{"compound": "Zr2CBr2", "space_group": "R-3m", "method": "r2SCAN+rVV10", "volumetric mass density [g/cc]": 5.86, "ΔE vs. competing phases [meV per atom]": -119, "E_coh [eV/atom]": 5.99, "DOS at E_F [per eV per atom]": 0.23}
{"compound": "Rb₇V₂Cl₁₁", "space_group": "C2/m, monoclinic", "method": "r2SCAN+U", "total magnetic moment per atom [μ_B/atom]": 0.00}
{"compound": "KMgBe₃F₉", "space_group": "R3, rhombohedral", "method": "DFT-r2SCAN", "volumetric mass density [g/cc]": 2.18, "ΔE vs. competing phases [meV per atom]": 49, "E_coh [eV/atom]": 5.07}
{"compound": "VSi₃", "space_group": "I4/mmm, tetragonal", "method": "DFT-PBEsol", "remark": "doubtful: the cell is unstable against strain in DFT", "elastic stiffness constant C11 [GPa]": 70.57, "elastic stiffness constant C12 [GPa]": 280.8, "elastic stiffness constant C13 [GPa]": 88.22, "elastic stiffness constant C33 [GPa]": 245.3, "elastic stiffness constant C44 [GPa]": -43.66}
{"compound": "K₁₄Co₈O₂₃", "space_group": "Cm, monoclinic", "method": "r2SCAN+U", "maximum on-site magnetic moment [μ_B]": 2.86, "saturation magnetic polarisation J_s [T]": 0.00, "energy gain of the FM state over the most stable alternative spin configuration [meV per magnetic atom]": -285}
{"compound": "Rb₄K₂Kr₃Te₃", "space_group": "I4/mmm, tetragonal", "method": "DFT-r2SCAN", "cell volume per atom [Å3/atom]": 40.3}
{"compound": "RbKSiS₃", "space_group": "C2/m, monoclinic", "method": "r2SCAN+rVV10", "cell volume per atom [Å3/atom]": 27.6}
{"compound": "Al₃VO₆", "space_group": "P1̄, triclinic", "system": "pH: 7", "method": "a Pourbaix diagram (r2SCAN+U, with tabulated energies of ions and oxides)", "energy above the Pourbaix hull at pH = 7 and E = 1.23 V [eV/atom]": 0.23, "dissolved plus gaseous atom fraction on an O- and H-free basis (pH = 7, E = 1.23 V) [%]": 0.0, "volume ratio of oxygen-containing solid products to the parent phase at pH 7 and 1.23 V": 2.1}
{"compound": "EuTaO₄ (europium orthotantalate)", "space_group": "I4₁/amd, tetragonal", "method": "DFT-r2SCAN", "remark": "the magnetic order is undecided", "maximum on-site magnetic moment [μ_B]": 5.93, "saturation magnetic polarisation J_s [T]": 0.77, "energy gain of the FM state over the most stable alternative spin configuration [meV per magnetic atom]": 0.2}
{"compound": "RuCl₂F₂", "space_group": "R3̄, rhombohedral", "method": "DFT-PBE", "volumetric mass density [g/cc]": 3.41, "ΔE vs. competing phases [meV per atom]": 29, "E_coh [eV/atom]": 3.48}
{"compound": "Rh3TlInSe2", "space_group": "R-3m", "method": "DFT-r2SCAN", "cell volume per atom [Å3/atom]": 19.2}
{"compound": "Na₃WO₃N", "space_group": "Pmn2₁, orthorhombic", "method": "DFT-HSE06", "computed energy gap [eV]": 4.72}
{"compound": "Sc₄Co₇Ge₆", "space_group": "Im3̄m, cubic", "method": "DFT-r2SCAN", "volumetric mass density [g/cc]": 7.18, "ΔE vs. competing phases [meV per atom]": -34, "E_coh [eV/atom]": 4.80, "DOS at E_F [per eV per atom]": 0.30}
{"compound": "RbYSc₂Se₅", "space_group": "P2₁/m, monoclinic", "method": "r2SCAN+rVV10", "cell volume per atom [Å3/atom]": 27.2}
{"compound": "V₄W₃Re₅", "space_group": "P4/mmm, tetragonal", "method": "DFT-r2SCAN", "total magnetic moment per atom [μ_B/atom]": 0.00}
{"compound": "Na₂TlAgF₆", "space_group": "R3, rhombohedral", "method": "DFT-HSE06", "formation energy from the elements [eV/atom]": -2.13}
{"compound": "cubic cadmium selenide", "space_group": "F4̄3m, cubic", "system": "+1.6% biaxial strain in the (111) plane", "method": "DFT-PBEsol", "m_e* [m₀]": 0.05, "expt.": "CdSe (F-43m): electron mass = 0.119 m_e (film, doped, 10.5 nm, 4.2 K, cyclotron resonance)"}
{"compound": "CuCd₂InSe₄", "space_group": "I4̄2m, tetragonal", "method": "r2SCAN+rVV10", "maximum eigenvalue of the hole effective-mass tensor [m₀]": 0.97, "splitting between the top two valence bands at the VBM [eV]": 0.03, "closest approach in energy of the next band to the lowest conduction band in the vicinity of the CBM [eV]": 2.11, "smallest separation ΔE_min to the next band for near-edge hole states [eV]": 0.00, "mean effective mass m* of the heavier charge carrier [m₀]": 0.94, "e–h directional contrast": 1.0}
{"compound": "BaAlH₃", "space_group": "Cmcm, orthorhombic", "method": "DFT-HSE06", "computed energy gap [eV]": 1.30}
{"compound": "Li2Zn2Ge", "space_group": "I41/amd", "method": "DFT-PBE", "total magnetic moment per atom [μ_B/atom]": 0.00}
{"compound": "NO₃Cl (chlorine nitrate)", "space_group": "P2₁, monoclinic", "method": "rev-vdW-DF2", "cell volume per atom [Å3/atom]": 16.7}
{"compound": "LiTl₂Cl₃", "space_group": "Cmcm, orthorhombic", "method": "DFT-HSE06", "computed E_g (direct) [eV]": 3.79}
{"compound": "InB₃N₄", "space_group": "P4̄3m, cubic", "system": "-0.75% biaxial strain in the (001) plane", "method": "PBEsol+D3", "computed lowest direct band-gap energy E_dir [eV]": 3.331}
{"compound": "RbPt₂S₃", "space_group": "R3̄m, rhombohedral", "method": "r2SCAN+rVV10", "formation energy from the elements [eV/atom]": -0.79}
{"compound": "ZrInN₂", "space_group": "P4/mmm, tetragonal", "system": "1 + 1 superlattice", "method": "MACE-MPA-0 (machine-learned potential)", "cell volume per atom [Å3/atom]": 12.8}
{"compound": "RuNbN₂", "space_group": "P6̄m2, hexagonal", "method": "PET-OMat-S (machine-learned potential)", "remark": "without LO-TO splitting", "top zone-centre optical mode [cm^-1]": 533}
{"compound": "NaLi₂AlH₆", "space_group": "R3̄, rhombohedral", "method": "DFT-r2SCAN", "volumetric mass density [g/cc]": 1.27, "ΔE vs. competing phases [meV per atom]": 16, "E_coh [eV/atom]": 2.49}
{"compound": "ZrRuTe", "space_group": "F-43m", "method": "r2SCAN+rVV10", "total magnetic moment per atom [μ_B/atom]": 0.00}
{"compound": "KLi₃Br₄", "space_group": "Pm3̄m, cubic", "method": "DFT-PBEsol", "cell volume per atom [Å3/atom]": 24.9}
{"compound": "Ge₂SeS", "space_group": "Pmc2₁, orthorhombic", "method": "DFT-r2SCAN", "m_e* [m₀]": 0.30}
{"compound": "Ca₂Os₂O₇", "space_group": "Imm2, orthorhombic", "method": "DFT-r2SCAN", "maximum on-site magnetic moment [μ_B]": 1.22, "saturation magnetic polarisation J_s [T]": 0.00}
{"compound": "Sc₃AlGaN₅", "space_group": "Imm2, orthorhombic", "system": "+2.25% biaxial strain in the (010) plane", "method": "DFT-r2SCAN", "static relative permittivity": 62.6}